Calculated properties

Crystal, experiment, Method, Average Drude plasma frequency calculated with r2SCAN [eV]
1T-PtTe2, "plasma energy 3.43 eV (in the basal plane, 10 K, Drude-Lorentz fit to infrared conductivity)", "r²SCAN, from the Fermi surface", 4.34